When InPt12Sb3 (space group #42) is calculated with r2SCAN meta-GGA, the resistivity times mean free path along worst axis is 93.1 ×10⁻¹⁶ Ω m².
When MgN3O9 (space group #9) is calculated with r2SCAN meta-GGA, the elastic constant (C11) is 17.6 GPa, the elastic constant (C12) is 1.7 GPa, the elastic constant (C13) is 7.4 GPa, the elastic constant (C22) is 22.9 GPa, the elastic constant (C23) is 7.1 GPa and the elastic constant (C33) is 17.2 GPa.
We ran HSE06 hybrid DFT on an Ag interstitial defect in amorphous Al40O60 (at.%) (remark: this method missed its lab check; a learned potential made the glass; only 2 of 6 sites gave a value) and found that its standard deviation over sites of the vertical level above valence band (charge +1 to 0) is 0.04 eV.
We ran r2SCAN meta-GGA on Cr3MoV4 (space group #47) and found that its elastic constant (C44) is 106 GPa, its elastic constant (C55) is 46.6 GPa and its elastic constant (C66) is 57.2 GPa.
When Bi2Cs3I6Cl3 (space group #164) is calculated with SCAN, the calculated least direct gap is 2.23 eV. As measured, Bi2Cs3I6Cl3 (P-3m1) has an optical gap of 2.07 eV.
When amorphous Si0.65Ta0.35O1.835N0.227 is calculated with r2SCAN meta-GGA (remark: a learned potential made the glass), the formation energy is -2.668 eV/atom.
We ran r2SCAN with HSE06 band edges on a vacant Fe site in Sn2PtFeTa2 (space group #122) (remark: further charges may be stable) and found that its unpaired electrons (charge +2) is 0.00, its unpaired electrons (charge +1) is 1 and its unpaired electrons (charge -1) is 1.
When Bi4O4Se3 (space group #38) is calculated with HSE06+SOC, the undoped conductivity over relaxation time (600 K) is 0.0067 ×10¹⁸ per Ω m s and the undoped conductivity over relaxation time (900 K) is 0.11 ×10¹⁸ per Ω m s.
We ran PET-OMATPES (a learned potential that was trained on r2SCAN), at its own relaxed structure and not DFT's on hexagonal TaB2 and found that its volume is 9.2 Å³/atom. In the lab, it shows a volume of 8.90 Å³/atom (diffraction).
We ran r2SCAN shifted to the HSE06 gap on Y2OSe2 (space group #72) and found that its refractive index at long wavelengths is 2.52, its electronic permittivity is 6.34, its refractive index at 589 nm is 2.69, its birefringence at long wavelengths is 0.191, its birefringence at 589 nm is 0.269 and its onset of direct absorption at 1 per μm is 2.69 eV.
When Ir2NiFe3 (space group #65) is calculated with r2SCAN meta-GGA, the electrons per atom (filled shells, Fe 3d) is 6.5, the band centre from the Fermi level (filled shells, Fe 3d) is -3.57 eV, the electrons per atom (filled shells, Ni 3d) is 8.8, the band centre from the Fermi level (filled shells, Ni 3d) is -1.99 eV, the electrons per atom (filled shells, Ir 5d) is 8.1 and the band centre from the Fermi level (filled shells, Ir 5d) is -3.41 eV.
When InSc3S6 (space group #146) is calculated with r2SCAN meta-GGA, the electron mass (in the ab plane) is 0.80 m_e and the electron mass (along c) is 1.3 m_e.
When a RhZrSi(210) slab (space group #62) is calculated with r2SCAN meta-GGA, the surface energy is 2.07 J/m2.
When AuSc2S (space group #63) is calculated with PET-OMat-S (machine-learned potential), the bulk modulus is 95 GPa.
We ran DFT (PBEsol) on La2Ni4AgP3 (space group P-4m2) and found that its lattice constant a is 4.056 Å and its lattice constant c is 9.463 Å.
We ran MACE-MPA-0 (machine-learned potential) on ZnCd5S4Te2 (space group P1) and found that its bulk modulus is 45 GPa.